DFT results

E-phase TiNiSi was studied in HSE06 + SOC, where its undoped carriers of each sign (300 K) equals 1.5e+20 per cm³, its undoped carriers of each sign (600 K) equals 2.3e+20 per cm³ and its undoped carriers of each sign (900 K) equals 4e+20 per cm³. K2MoAs2O9 [P21/c, no. 14] was studied in r2SCAN, where its electron mass (at 2° from the normal to the ab plane) equals 1.4 m_e and its electron mass (at 2° from a) equals 11 m_e. Within r2SCAN, LuNiF5 [C2/c, no. 15] is found to have a net magnetic moment of 0.3 μB per atom. the ZnxCd1−xSe (x = 0.375)/Hg0.125Zn0.5625Cd0.3125Se0.875Te0.125 heterojunction, (001) orientation, at the in-plane lattice constant of InP was studied in HSE06 + SOC, where its electron barrier from the first layer into the second equals -0.0132 eV, its hole barrier from the first layer into the second equals -0.250 eV, its calculated first layer's gap equals 1.62 eV and its calculated second layer's gap equals 1.36 eV. Mo4(P4O13)(PO4)(P2O7) [P-1] was studied in r²SCAN+U, where its energy above hull equals 21 meV/atom and its density equals 3.45 g/cm³. Nb2BC [Amm2, no. 38] was studied in PBEsol, where its lowest optical phonon at the zone centre (negative if imaginary) equals 152.9 cm⁻¹. Within r2SCAN, Zn2PaNpO8 [C2/m] is found to have an electrons per atom (filled shells, Np 6d) of 1.6, a band centre from the valence band top (filled shells, Np 6d) of -3.90 eV, an electrons per atom (filled shells, Np 5f) of 3.5, a band centre from the valence band top (filled shells, Np 5f) of -2.37 eV, an electrons per atom (filled shells, O 2p) of 4.6 and a band centre from the valence band top (filled shells, O 2p) of -2.56 eV. Within r2SCAN, Pd3Pt2In [P21/m] is found to have an absorption of a small sphere in water (400 to 700 nm) of 17 μm²/μm³ and an absorption of a small sphere in water (700 to 1350 nm) of 3.8 μm²/μm³. NbAg [P4/nmm, no. 129] was studied in LDA, where its density of states within about 0.2 eV of the Fermi level equals 0.728 states/eV per atom. GeSi3 [P-4m2, no. 115] was studied in HSE06, where its electronic permittivity equals 11.7, its refractive index equals 3.43, its birefringence equals 0.004, its reflectance below the gap equals 0.300 and its electronic polarisability equals 15.5 Å³ per formula unit. A Ge vacancy (V_Ge) in GeSb4S7 [P21/m, no. 11] was studied in r²SCAN+rVV10 with HSE06 band edges, where its transition level above valence band (+2/-2) equals 0.52 eV and its transition level below conduction band (+2/-2) equals 1.11 eV. LaRh2Sb2 [P4/nmm] was studied in r2SCAN, where its electrons per atom (filled shells, Sb 5s) equals 1.5, its band centre from the Fermi level (filled shells, Sb 5s) equals -10.20 eV, its electrons per atom (filled shells, Sb 5p) equals 3.3 and its band centre from the Fermi level (filled shells, Sb 5p) equals -3.83 eV. SrLaIr4 [F-43m, no. 216] was studied in r2SCAN, where its net magnetic moment equals 0.0 μB per atom. A neutral Ni-on-P antisite defect (Ni_P) in YbNi4P2 [P42/mnm, no. 136] (pure-element reservoirs, 28-atom supercell) was studied in r2SCAN, where its formation energy equals 2.9 eV. Within r²SCAN+rVV10, C8H6N2S6 [P21/c] is found to have an electron density of states mass of 1.2 m_e, an effective density of conduction states at 300 K of 3.2e+19 per cm³, a distance to the next conduction band of 0.34 eV, a hole mass of 1.4 m_e, a hole density of states mass of 1.9 m_e and an effective density of valence states at 300 K of 6.6e+19 per cm³. Within Tersoff (force field), BeO [P42/mnm] (+1% biaxial strain in the (001) plane) is found to have a volume of 8 Å³ per atom. Measurements on unstrained BeO (P42/mnm) find a volume of 6.97 Å³/atom (diffraction). Within PBEsol, CsCuS [Cmcm] is found to have a mean electron effective mass of 0.35 electron masses. La6RuPt3 [P21/c, no. 14] was studied in r2SCAN, where its electrons per atom (filled shells, Pt 5d) equals 8.9 and its band centre from the Fermi level (filled shells, Pt 5d) equals -3.52 eV. Cu2WO4 [P-1, no. 2] was studied in r2SCAN, where its formation energy equals -1.5 eV per atom. Zr4V3CrAs4 [P21/m, no. 11] was studied in r2SCAN, where its bulk modulus equals 139 GPa. Ba2PdPt3Bi4 [P-4m2, no. 115] was studied in r²SCAN+rVV10, where its mean Bader basin volume (Ba) equals 26.6 Å³, its mean Bader basin volume (Pd) equals 22.6 Å³, its mean Bader basin volume (Pt) equals 26.9 Å³ and its mean Bader basin volume (Bi) equals 25.9 Å³. Within HSE06 + SOC, the Hg0.5Cd0.25Mg0.25Se/MgS0.5Se0.25Te0.25 heterojunction, (110) orientation, at the in-plane lattice constant of GaSb is found to have an electron barrier from the first layer into the second of 1.494 eV, a hole barrier from the first layer into the second of 0.100 eV, a calculated first layer's gap of 0.956 eV and a calculated second layer's gap of 2.550 eV. Within r2SCAN, Mg7Rh3 [C2/m, no. 12] is found to have an elastic constant (C44) of 38.7 GPa, an elastic constant (C55) of 16.6 GPa, an elastic constant (C66) of 47.6 GPa, an elastic constant (C15) of 9.0 GPa, an elastic constant (C25) of -8.6 GPa and an elastic constant (C35) of -9.0 GPa. Within r²SCAN shifted to the HSE06 gap + SOC, LiCaNpO5 [C2/c] is found to have a calculated onset above band gap of 0.15 eV, an onset of direct absorption at 10 per μm of 3.84 eV, a direct absorption at 589 nm of 0.00 per μm and an efficiency of an ideal solar cell 0.5 μm thick by direct absorption of 5.9 %.